DFT results

1. C15H13N3 in P21: HSE calculated energy gap 4.52 eV
2. Ti-Ta-W compound TiTa2W4 in C2/m, No. 12, (001) surface, 7.1 Å thick: GGA-PBEsol calculated energy gap 0.00 eV
3. barium bismuth bromide Ba2BiBr in R-3m, No. 166: r2SCAN+rVV10 calculated energy gap 0.99 eV
4. ordered W0.75Mo0.25O3 in Pmmm, No. 47, +1.6% equibiaxial strain in (010), other strain components zero: HSE06@PBE calculated energy gap 1.89 eV
5. strontium bismuth sulfide SrBi2S4 in Cmcm, No. 63: LDA calculated energy gap 0.90 eV
6. titanium tin selenide Ti2SnSe6 in P-31m, No. 162, +3.6% [11-20]/[1-100] shear strain: HLE17 calculated energy gap 0.00 eV
7. ordered Sc2S0.5Se0.5Te2 in Pm, No. 6: HISS calculated energy gap 1.55 eV
8. Ba2SrSb2 in P-3m1: HSE calculated energy gap 0.79 eV
9. thallium(I) orthophosphate in P63, No. 173: HSE calculated energy gap 3.43 eV
10. bismuth tetroxide in I41/amd, No. 141: HSE calculated energy gap 0.00 eV; vs experiment: BiO2 (C2/c): band gap 2.0 eV (powder)
11. HfTiCAs in P63mc, No. 186: r²SCAN calculated energy gap 0.00 eV
12. LiCaMgFeO4 in P21/m, No. 11: r2SCAN+U+rVV10 calculated energy gap 3.01 eV